First-principles data

tetragonal BiCaClO2 in P4mm, #99 by r²SCAN+rVV10 -> V/N 21 Å3/atom
tetragonal Au2Si2Sr in I4/mmm, #139 by GGA-PBE -> magnetic moment per atom 0.0 μ_B/atom
trigonal Cs6Fe4O7Se2 in P-3m1, #164 by r²SCAN+rVV10 -> magnetic moment per atom 0.0 μ_B/atom
triclinic As8O11 in P1, #1 by HSE -> calculated direct gap Eg^dir 3.73 eV, mass density 3.51 g/cc
hexagonal NaTaTe2 in P63/mmc, #194 by r²SCAN+rVV10 with independent particles and G0W0's gap (remark: on G0W0's gap) -> theoretical maximum solar cell efficiency for a film 500 nm thick 19.8 %, α at λ = 1064 nm 7.38 per μm
cubic magnesium orthosilicate in Fd-3m, #227 by RPBE -> V/N 10 Å3/atom [expt.: volume = 9.36 Å³/atom (diffraction)]
Tl2ICl in Fm-3m, temperature: 300 by self-consistent phonons (a learned potential corrected by r²SCAN+rVV10, on DFT's structure as the potential relaxed it when warm) -> lowest temperature of dynamical stability from SCPH with an r2SCAN-corrected MLIP 0.0 K
rock salt magnesia, at 3 gigapascals by GW (G0W0 from PBE) -> calculated band-gap energy 7.6 eV [expt.: MgO (rocksalt, Fm-3m) at ambient pressure: band gap = 7.77 eV (300 K)]
MnSeI in Pmmn by r²SCAN -> highest magnetic moment on any atom 3.98 Bohr magnetons, saturation magnetization 0.52 T, magnitude of the spin polarization at the Fermi level 100 %, FM stabilisation energy against the most favourable competing order 6 meV per magnetic atom
rock salt yttrium monoselenide in Fm-3m, #225 by GGA-PBEsol -> electronic DOS in a window of about ±0.2 eV centered on the Fermi energy 0.494 states/eV per atom, Fermi-surface average of vF 8.503 10⁵ m/s, G_Hill 34.54 GPa, Young's modulus (Voigt–Reuss–Hill average) 91.57 GPa, single-crystal elastic constant C11 218.0 GPa, single-crystal elastic constant C12 22.30 GPa
tetragonal AcGe2PdSi in I4mm, #107 by phonons alone in r²SCAN, at 300 K -> r2SCAN electron mean free path at 300 K 12.2 nm
rhombohedral Al2B3N4P in R3m, #160 by PET-OMat-S (machine-learned potential) (remark: doubtful: it includes the strain energy of another functional's geometry) -> heat of formation -0.7 eV/atom
L12 Cu3Pd in Pm-3m, #221 by vdW-DF-cx -> electronic DOS in a window of about ±0.2 eV centered on the Fermi energy 0.358 states/eV per atom
MnFe2Co2 in Cmcm by GGA-PBE -> magnetic moment per atom 0.0 μ_B/atom
MgMnB4 in Pbam by HSE -> HSE06 band gap 0.31 eV
In2Ga2GeO8 in P1, Hg substituting for Ga (6-fold site), 1 in 4 by HSE06@PBE -> calculated energy gap between occupied and unoccupied states 1.370 eV, cell spin magnetic moment 1 Bohr magnetons, maximum atom-resolved spin moment 0.203 Bohr magnetons
hexagonal perovskite cesium magnesium trichloride by r²SCAN -> heat of formation -2.3 eV/atom
goethite (iron(III) oxide-hydroxide) in Pnma, #62, transition: Néel by r²SCAN+U fit to orders, mean field -> MFA antiferromagnetic transition temperature T_N by energy-mapping analysis 594 K
monoclinic As2Ga3P in Cm, #8, [010] axis strained uniaxially by +2% by GGA-PBEsol -> calculated smallest direct gap 0.367 eV
EuRe2B6 in Immm by r²SCAN -> calculated band-gap energy 0.0 eV
hexagonal molybdenum diphosphide in P6/mmm, #191 by PET-OMat-S (machine-learned potential) -> heat of formation 0.4 eV/atom
tetragonal lithium fluoroborate in I41/a, #88 by r²SCAN0 -> calculated direct gap Eg^dir 12.61 eV, mass density 2.43 g/cc, decomposition energy (negative if stable) 39 meV per atom [expt.: LiBF4 (orthorhombic): density = 1.967 g/cm³]
monoclinic CoScSn in Cm, #8 by r²SCAN -> magnetic moment per atom 0.0 μ_B/atom
tetragonal ordered In0.5Al0.5P in P-4m2, #115 by GGA-PBEsol -> G_Hill 37.95 GPa, Young's modulus (Voigt–Reuss–Hill average) 97.67 GPa, single-crystal elastic constant C11 136.1 GPa, single-crystal elastic constant C12 35.64 GPa, single-crystal elastic constant C13 59.37 GPa